Calculated properties

Task: estimate the r2SCAN+rVV10 result for C7H3Cl2N (C2/m).
Answer: single-crystal elastic constant C46 -4.2 GPa

Task: estimate the HISS result for ScTe (P4/nmm).
Answer: volume per atom 26.0 A^3/atom
Experimentally, ScTe (P63/mmc) has a volume of 24.71 Å³/atom (293 K, diffraction).

Q: What does r²SCAN give for Ag5Au12Al2 (Immm)?
A: The density of states at the Fermi level is 0.27 per eV per atom.

Q: What does r²SCAN give for MgZr4Ru5 (P4/mmm)?
A: The elastic shear modulus is 83.2 GPa, the Young's modulus E is 215 GPa, the Poisson's ratio σ is 0.29, the mass per unit volume is 8.79 g/cc, the hydrostatic bulk modulus is 171 GPa and the universal elastic anisotropy (A_U) is 0.40.

Q: What does HSE06+D3(BJ) give for Hf2GeS4Se2 (Cm)?
A: The lowest zone-center optical phonon frequency (negative if imaginary) is 55.91 cm⁻¹.

Q: What does HSE06 give for substitutional S on the F site (SF) in Ba2TiOF6 (Cc) (site 4a at 0.06 0.41 0.18) (remark: further charges may be stable)?
A: The (3+/2+) CTL above the VBM is 2.26 eV, the (3+/2+) CTL below the CBM is 3.60 eV, the (2+/1+) CTL above the VBM is 2.38 eV, the (2+/1+) CTL below the CBM is 3.48 eV, the (1+/1-) CTL above the VBM is 3.66 eV and the (1+/1-) CTL below the CBM is 2.20 eV.

Q: What does r2SCAN+rVV10 give for sulvanite-type Cu3VTe4?
A: The B/G ratio is 1.67, the v_l is 3.27 km s⁻¹, the speed of sound (transverse waves) is 1.88 km s⁻¹, the average speed of sound is 2.09 km s⁻¹, the θ_D is 213 K and the minimum phonon thermal conductivity is 0.46 W/m-K.

Q: What does r2SCAN+rVV10 give for RbAuBr3 (C2/m)?
A: The electric field gradient V_zz at Rb is -0.93 ×10²¹ V/m², the asymmetry parameter of the electric field gradient at Rb is 0.97, the magnitude of the Rb quadrupole coupling constant is 3.01 MHz and the highest zero-field quadrupole resonance frequency of the Rb nuclei is 1.72 MHz.

Q: What does r2SCAN and r2SCAN+rVV10 give for LaGaSe2 (Cm) (remark: signs depend on the cell's orientation)?
A: The electronic term of the EO tensor element r33 is 1.94 pm/V, the electronic term of the EO tensor element r23 is -1.09 pm/V, the electronic term of the EO tensor element r13 is -0.80 pm/V, the electronic term of the EO tensor element r21 is -0.22 pm/V, the electronic term of the EO tensor element r11 is -0.21 pm/V and the electronic term of the EO tensor element r31 is -0.17 pm/V.

Task: estimate the r²SCAN result for Au6Sn2Ge (C2/m).
Answer: unscreened plasma energy of the conduction electrons 5.41 eV, unscreened plasma energy (minimum over polarisation directions) 5.11 eV, lowest bulk plasmon energy 11.22 eV, negative of the ratio of the real to the imaginary part of the permittivity at 633 nm 0.82, solar absorptance at zero transmittance 26 % and visible light transmittance of a 10 nm film 21 %

Q: What does HSE06 give for the Cu2GaAlS4 (101) surface (I-4) (Cu-terminated, with S, Cu, S and Ga beneath, from the bulk band edges)?
A: The E_vac − E_CBM is 3.36 eV.

Q: What does r²SCAN give for Mn3FeCo4 (P4/mmm)?
A: The calculated bandgap is 0.00 eV.

Task: estimate the r2SCAN+rVV10 result for C10H18O4Pb (P-1).
Answer: bulk elastic modulus 14 GPa

Q: What does HSE06+SOC give for the junction between In0.5625Ga0.4375As0.8125Sb0.1875 and InGaAs (In fraction 0.75) on GaSb(001)?
A: The barrier height for electrons going from In0.5625Ga0.4375As0.8125Sb0.1875 to In0.75Ga0.25As is -0.093 eV, the barrier height for holes going from In0.5625Ga0.4375As0.8125Sb0.1875 to In0.75Ga0.25As is 0.157 eV, the calculated energy gap of In0.5625Ga0.4375As0.8125Sb0.1875 is 0.129 eV and the calculated energy gap of In0.75Ga0.25As is 0.194 eV.

Task: estimate the r2SCAN with HSE06 band edges result for Sr on K's site in KGaH4 (Pnma) (in equilibrium with the phases into which the crystal would decompose).
Answer: formation energy at the VBM for charge state +1 -3.26 eV, formation energy at the VBM for charge state 0 1.98 eV, formation energy at the VBM for charge state -1 6.58 eV, formation energy at the VBM for charge state -2 12.90 eV and formation energy at the VBM for charge state -3 18.50 eV

Task: estimate the r2SCAN+rVV10 with HSE06 band edges result for a vacant Te site (VTe) in ordered MgTe0.5Se0.5 (P3m1) (in the growth that favours it most) (remark: further charges may be stable).
Answer: formation energy at the VBM for charge state +2 -1.14 eV, formation energy at the VBM for charge state +1 0.08 eV and formation energy at the VBM for charge state 0 1.36 eV